Computed values

Q: What does r2SCAN with HSE06 band edges give for interstitial H in MgSi2B12 (space group Pnma)?
A: The transition level ε(1+/1-) measured from the VBM is 1.83 eV and the transition level ε(1+/1-) measured down from the CBM is 0.80 eV.

Q: What does DFT-r2SCAN give for RuCu₂AgF₈ (space group #2)?
A: The Pugh's ductility index (B/G) is 3.05, the speed of longitudinal sound waves is 3.74 km s⁻¹, the transverse sound velocity is 1.79 km s⁻¹, the average elastic wave velocity v_m is 2.01 km s⁻¹, the Θ_D is 254 K and the glass limit of κ_lat is 0.73 W/m-K.

Task: estimate the DFT-PBEsol result for RuV₅Ge₂ (space group #115) (-2.4% uniaxial deformation along [100]).
Answer: V/N 12.8 Å3/atom

Q: What does DFT-r2SCAN give for orthorhombic antiperovskite Ca₃SiO (space group #62) (absolute temperature 300 K)?
A: The κ_L,a is 3.3 W/m-K, the lattice thermal conductivity along [010] is 3.4 W/m-K and the κ_L along c is 3.6 W/m-K.

Task: estimate the DFT (LDA) result for NaSb (space group #14).
Answer: V/N 27.6 Å3/atom
Experiment gives NaSb (P21/c) a volume of 29.80 Å³/atom (diffraction).

Task: estimate the DFT-HSE06 result for In₂AlMgSr₂ (space group #1).
Answer: computed bandgap 0.00 eV

Task: estimate the r2SCAN+rVV10 result for Sc4Te5Se (space group C2/m).
Answer: one-dimensional rms displacement of Sc atoms at 0 K 0.050 Å, one-dimensional rms displacement of Te atoms at 0 K 0.040 Å and one-dimensional rms displacement of Se atoms at 0 K 0.042 Å

Task: estimate the r2SCAN+U result for NiGaMoO4 (space group Imma).
Answer: net magnetization 0.00 μB/atom

Q: What does r2SCAN+rVV10 give for AlCuRb₂P₂ (space group #72)?
A: The P 3p-band center vs. VBM (occupied states) is -2.75 eV.

Task: estimate the DFT-r2SCAN result for Ir₅Ni₂Y₂ (space group #166).
Answer: unscreened Drude plasma frequency ħω_p 3.01 eV, smallest principal value of unscreened ħω_p 2.35 eV, lowest plasmon energy 14.75 eV, localized surface plasmon resonance quality factor −ε_1/ε_2 at 633 nm 0.29, solar absorptance α_s (opaque) 33 % and light transmittance τ_v of a 10 nm layer 16 %

Task: estimate the DFT-r2SCAN result for Ca2TaWN5 (space group Cmc21) (at 600 K).
Answer: median velocity of phonons carrying heat along the worst-conducting direction 1.6 km s⁻¹ and median phonon lifetime (heat-carrying modes, minimum-κ direction) 2.0 ps

Task: estimate the r2SCAN+rVV10 result for Sn₇GaNa (space group #144).
Answer: shear modulus G 22 GPa and elastic modulus 57 GPa